First-principles data

HSE06 gives La$_{3}$AlVS$_{7}$ (P6$_{3}$, No. 173) an electronic contribution to the dielectric constant of 6.02, an optical refractive index of 2.45, a Δn of 0.009, a sub-bandgap reflectance of 0.177 and an electronic part of the polarisability (α$_{el}$) of 41.2 Å³ per formula unit. HSEsol predicts that CdO (Fm-3m) has an electronic contribution to the dielectric constant of 5.21. In experiments on CdO (Fm-3m), the electronic permittivity is 5.4. r2SCAN+U and HSE06 predicts that ZnNi$_{2}$AsO$_{6}$ (P1, No. 1) has an electronic contribution to the dielectric constant of 5.31, an ionic part of the relative permittivity of 7.60, an optical refractive index of 2.30, a Δn of 0.324, a sub-bandgap reflectance of 0.156 and an electronic part of the polarisability (α$_{el}$) of 13.6 Å³ per formula unit. r2SCAN+U and HSE06 gives Ca5VO6 (C2/m) an electronic contribution to the dielectric constant of 3.65, an ionic part of the relative permittivity of 8.87, an optical refractive index of 1.91, a Δn of 0.005, a sub-bandgap reflectance of 0.098 and an electronic part of the polarisability (α$_{el}$) of 17.5 Å³ per formula unit. r2SCAN gives SrSn$_{4}$(PO$_{4}$)$_{6}$ (R$\bar{3}$, No. 148) an electronic contribution to the dielectric constant of 2.75, an ionic part of the relative permittivity of 4.99, an optical refractive index of 1.66, a Δn of 0.013, a sub-bandgap reflectance of 0.061 and an electronic part of the polarisability (α$_{el}$) of 41.1 Å³ per formula unit. HSE06 gives Mg3CdO4 (Pmn21) an electronic contribution to the dielectric constant of 3.11, an optical refractive index of 1.76, a Δn of 0.032, a sub-bandgap reflectance of 0.076 and an electronic part of the polarisability (α$_{el}$) of 10.1 Å³ per formula unit. r2SCAN predicts that Y$_{3}$AsO$_{6}$ (Cmc2$_{1}$, No. 36) (remark: has imaginary modes) has an electronic contribution to the dielectric constant of 3.99, an optical refractive index of 2.00, a Δn of 0.027, a sub-bandgap reflectance of 0.111, an electronic part of the polarisability (α$_{el}$) of 16.9 Å³ per formula unit and a max. polar LO freq. of 728 1/cm. HSE06 gives Mg$_{2}$Te$_{2}$O$_{7}$ (Cm, No. 8) an electronic contribution to the dielectric constant of 3.36, an optical refractive index of 1.83, a Δn of 0.211, a sub-bandgap reflectance of 0.086 and an electronic part of the polarisability (α$_{el}$) of 15.2 Å³ per formula unit.